How well do first-principles methods describe Mn2B (I4/mcm)?

Density: calculated: r2SCAN 7.811 g/cm³; PBE 7.55 g/cm³; PBEsol 7.856 g/cm³ | experiment: 7.2 g/cm³ (tetragonal, 298 K)
Volume: calculated: SevenNet-0 (machine-learned potential) 8.788 Å³/atom; AM05 8.457 Å³/atom; HSE06 8.346 Å³/atom; vdW-DF2 9.146 Å³/atom; MS0 8.425 Å³/atom; BLYP 9.13 Å³/atom; LDA 8.302 Å³/atom; PET-MAD-S 1.6 (machine-learned potential) 8.649 Å³/atom; BEEF-vdW 8.784 Å³/atom; r2SCAN+rVV10 8.507 Å³/atom; MACE-MPA-0 (machine-learned potential) 8.858 Å³/atom; PBEsol 8.502 Å³/atom; PBE 8.85 Å³/atom; r2SCAN 8.553 Å³/atom | experiment: 9.29 Å³/atom (diffraction)
Lattice constant a: calculated: r2SCAN 5.022 Å; PBEsol 5.011 Å | experiment: 5.148 Å (CuAl2 type, X-ray diffraction); 5.149 Å (tetragonal); 5.15 Å (CuAl2 type (C16))
Lattice constant c: calculated: PBEsol 4.062 Å; r2SCAN 4.07 Å | experiment: 4.209 Å (tetragonal); 4.208 Å (CuAl2 type, X-ray diffraction)
Entropy at 300 K: calculated: PBEsol 51.24 J/(K mol Mn2B); PET-OMAD-S (machine-learned potential) 51.69 J/(K mol Mn2B) | experiment: 66.4 J/(mol K) (standard entropy, tetragonal, 298 K)
Formation energy: calculated: r2SCAN -0.146 eV/atom; SevenNet-0 (machine-learned potential) -0.439 eV/atom; MACE-MPA-0 (machine-learned potential) -0.459 eV/atom; PBEsol -0.495 eV/atom; AM05 -0.516 eV/atom; BLYP -0.309 eV/atom; mBEEF -0.087 eV/atom; r2SCAN+rVV10 -0.208 eV/atom; PBE -0.389 eV/atom; PET-OMat-S (machine-learned potential) -0.429 eV/atom; LDA -0.499 eV/atom; RPA@r2SCAN -0.387 eV/atom | experiment: -91.6 kJ/mol, or -0.316 eV/atom (formation enthalpy, tetragonal, 298 K)